Simulation summary

r2SCAN+U+rVV10 predicts that KCdVCl₆ (space group No. 9) has an electron mass (along b) of 14 m_e and an electron mass (along a) of 38 m_e.
r2SCAN+rVV10 gives Cs₃Mg₂GeBr₉ (space group No. 164) an electron mass (in the ab plane) of 0.31 m_e and an electron mass (along c) of 0.51 m_e.
r2SCAN+rVV10 predicts that ZnTe (space group No. 136) has an electron mass (in the ab plane) of 0.19 m_e and an electron mass (along c) of 0.14 m_e. Experimentally, ZnTe (F-43m) has an electron mass of 0.13 m_e.
r2SCAN+U gives PdCrTaO₆ (space group No. 102) an electron mass (in the ab plane) of 1.0 m_e and an electron mass (along c) of 1.8 m_e.
r2SCAN+rVV10 gives NaAuPaTe₃ (space group No. 11) an electron mass (normal to the bc plane) of 0.56 m_e, an electron mass (along b) of 1.7 m_e and an electron mass (along c) of 1.9 m_e.
r2SCAN+U+rVV10 gives Tl₂VBr₅ (space group No. 63) an electron mass (along a) of 20 m_e, an electron mass (along b) of 21 m_e and an electron mass (along c) of 25 m_e.
r2SCAN+rVV10 predicts that PbGa₂Cl₂F₆ (space group No. 164) has an electron mass (in the ab plane) of 0.65 m_e and an electron mass (along c) of 2.1 m_e.
r2SCAN+rVV10 predicts that Na2NbI6 (space group R-3) has an electron mass (in the ab plane) of 1.6 m_e and an electron mass (along c) of 2.2 m_e.